According to DFT-r2SCAN, beta1-Cu3Al (space group No. 225) has a lowest ω_opt(Γ) (< 0 if imaginary) of 163.1 cm⁻¹, a coefficient of linear expansion at room temperature averaged over the three principal axes of 15.31 ppm/K, a Grüneisen γ(300 K) of 2.161, a heat capacity C_p at room temperature of 95.88 J/(mol K) and an entropy at 298.15 K of 128.52 J/(mol K). When Cu3Al (phase not stated) is measured, the heat capacity is 97.24 J/(mol K) (290 to 373 K, mean over 17-100 C). According to PET-OMAD-S (machine-learned potential), titanium aluminide (TiAl) (space group No. 194) has a lowest ω_opt(Γ) (< 0 if imaginary) of 133.7 cm⁻¹, a coefficient of linear expansion at room temperature averaged over the three principal axes of 8.978 ppm/K, a CTE perpendicular to c at room temperature of 13.07 ppm/K, an α_c at room temperature of 0.795 ppm/K, a Grüneisen γ(300 K) of 1.034 and a heat capacity C_p at room temperature of 46.04 J/(mol K). In experiments on TiAl (L1_0, P4/mmm), the linear thermal expansion coefficient is 11 10⁻⁶/K. In experiments on TiAl (P4/mmm), the heat capacity is 48.6 J/(mol K). In experiments on TiAl (γ, P4/mmm), the linear thermal expansion coefficient is 11 10⁻⁶/K (polycrystal, 300 K). At the PET-OMAD-S (machine-learned potential) level, LiMgPtSn (space group No. 216) shows a lowest ω_opt(Γ) (< 0 if imaginary) of 118.2 cm⁻¹, a coefficient of linear expansion at room temperature averaged over the three principal axes of 16.23 ppm/K, a Grüneisen γ(300 K) of 1.911, a heat capacity C_p at room temperature of 94.12 J/(mol K) and an entropy at 298.15 K of 131.76 J/(mol K). According to DFT-r2SCAN, calcite-type cadmium carbonate (CdCO3) (6 GPa) has a lowest ω_opt(Γ) (< 0 if imaginary) of 58.37 cm⁻¹, a coefficient of linear expansion at room temperature averaged over the three principal axes of 4.733 ppm/K, a Grüneisen γ(300 K) of 0.728, a heat capacity C_p at room temperature of 79.25 J/(mol K) and an entropy at 298.15 K of 92.90 J/(mol K). Measurements on CdCO3 (G0_2 (calcite type), R-3c) at ambient pressure find a heat capacity of 82.39 J/(mol K) (298.15 K). Measurements on CdCO3 (R-3c) at ambient pressure find a linear thermal expansion coefficient of 19 10⁻⁶/K (along c) and a standard entropy of 25.2 cal/(mol K) (298 K). At the DFT-PBEsol level, AgAu (space group No. 51) shows a lowest ω_opt(Γ) (< 0 if imaginary) of 54.28 cm⁻¹, a coefficient of linear expansion at room temperature averaged over the three principal axes of 15.34 ppm/K, a Grüneisen γ(300 K) of 2.748, a heat capacity C_p at room temperature of 51.00 J/(mol K) and an entropy at 298.15 K of 88.30 J/(mol K). Experiment gives Au0.5Ag0.5 (alloy, Fm-3m) a linear thermal expansion coefficient of 16.4 10⁻⁶/K (273 to 373 K, weighing in water at several temperatures). According to DFT-PBEsol, ScBiSe3 (space group No. 11) has a lowest ω_opt(Γ) (< 0 if imaginary) of 34.33 cm⁻¹, a coefficient of linear expansion at room temperature averaged over the three principal axes of 9.422 ppm/K, a Grüneisen γ(300 K) of 0.415, a heat capacity C_p at room temperature of 120.45 J/(mol K) and an entropy at 298.15 K of 206.35 J/(mol K). According to DFT-r2SCAN, Ti3Cu (space group No. 123) has a lowest ω_opt(Γ) (< 0 if imaginary) of 142.3 cm⁻¹, a coefficient of linear expansion at room temperature averaged over the three principal axes of 9.388 ppm/K, a Grüneisen γ(300 K) of 1.401, a heat capacity C_p at room temperature of 96.80 J/(mol K) and an entropy at 298.15 K of 125.48 J/(mol K). At the PET-OMAD-S (machine-learned potential) level, VRh (space group No. 65) shows a lowest ω_opt(Γ) (< 0 if imaginary) of 130.8 cm⁻¹, a coefficient of linear expansion at room temperature averaged over the three principal axes of 8.368 ppm/K, a Grüneisen γ(300 K) of 2.059, a heat capacity C_p at room temperature of 46.98 J/(mol K) and an entropy at 298.15 K of 58.22 J/(mol K). According to DFT-r2SCAN, MgHg3S4 (space group P-43m) has a lowest ω_opt(Γ) (< 0 if imaginary) of 18.77 cm⁻¹, a coefficient of linear expansion at room temperature averaged over the three principal axes of 3.136 ppm/K, a Grüneisen γ(300 K) of 0.364, a heat capacity C_p at room temperature of 185.12 J/(mol K) and an entropy at 298.15 K of 318.08 J/(mol K). According to DFT-PBEsol, InAl3P4 (space group No. 6) has a lowest ω_opt(Γ) (< 0 if imaginary) of 64.18 cm⁻¹, a coefficient of linear expansion at room temperature averaged over the three principal axes of 3.350 ppm/K, a Grüneisen γ(300 K) of 0.501, a heat capacity C_p at room temperature of 169.76 J/(mol K) and an entropy at 298.15 K of 190.56 J/(mol K). At the DFT-r2SCAN level, Hf2CN4 (space group No. 164) shows a lowest ω_opt(Γ) (< 0 if imaginary) of 117.5 cm⁻¹, a coefficient of linear expansion at room temperature averaged over the three principal axes of 6.135 ppm/K, a CTE perpendicular to c at room temperature of 6.446 ppm/K, an α_c at room temperature of 5.513 ppm/K, a Grüneisen γ(300 K) of 1.462 and a heat capacity C_p at room temperature of 119.63 J/(mol K). According to DFT-PBEsol, SiGe (space group No. 164) has a lowest ω_opt(Γ) (< 0 if imaginary) of 73.47 cm⁻¹, a coefficient of linear expansion at room temperature averaged over the three principal axes of 3.738 ppm/K, a CTE perpendicular to c at room temperature of 3.481 ppm/K, an α_c at room temperature of 4.253 ppm/K, a Grüneisen γ(300 K) of 0.540 and a heat capacity C_p at room temperature of 43.30 J/(mol K). According to PET-OMAD-S (machine-learned potential), MgRh2Si (space group No. 225) has a lowest ω_opt(Γ) (< 0 if imaginary) of 193.1 cm⁻¹, a coefficient of linear expansion at room temperature averaged over the three principal axes of 10.12 ppm/K, a Grüneisen γ(300 K) of 2.048, a heat capacity C_p at room temperature of 90.92 J/(mol K) and an entropy at 298.15 K of 104.48 J/(mol K). According to DFT-r2SCAN, PbSi5 (space group No. 44) has a lowest ω_opt(Γ) (< 0 if imaginary) of 74.82 cm⁻¹, a coefficient of linear expansion at room temperature averaged over the three principal axes of 3.414 ppm/K, a Grüneisen γ(300 K) of 0.528, a heat capacity C_p at room temperature of 125.82 J/(mol K) and an entropy at 298.15 K of 149.34 J/(mol K). According to DFT-PBEsol, strontium tungstate (SrWO4) (space group No. 13) has a lowest ω_opt(Γ) (< 0 if imaginary) of 71.02 cm⁻¹, a coefficient of linear expansion at room temperature averaged over the three principal axes of 14.48 ppm/K, a Grüneisen γ(300 K) of 1.487, a heat capacity C_p at room temperature of 116.76 J/(mol K) and an entropy at 298.15 K of 132.72 J/(mol K). Experimentally, SrWO4 (I41/a) has a heat capacity of 125.5 J/(mol K) (298 K) and a standard entropy of 133.9 J/(mol K) (298 K). Experimentally, SrWO4 (scheelite, I41/a) has a linear thermal expansion coefficient of 10 10⁻⁶/K (single crystal, along b). According to PET-OMAD-S (machine-learned potential), SnHfO3 (space group P21/m) has a lowest ω_opt(Γ) (< 0 if imaginary) of 71.22 cm⁻¹, a coefficient of linear expansion at room temperature averaged over the three principal axes of 9.585 ppm/K, a Grüneisen γ(300 K) of 1.043, a heat capacity C_p at room temperature of 101.70 J/(mol K) and an entropy at 298.15 K of 114.40 J/(mol K).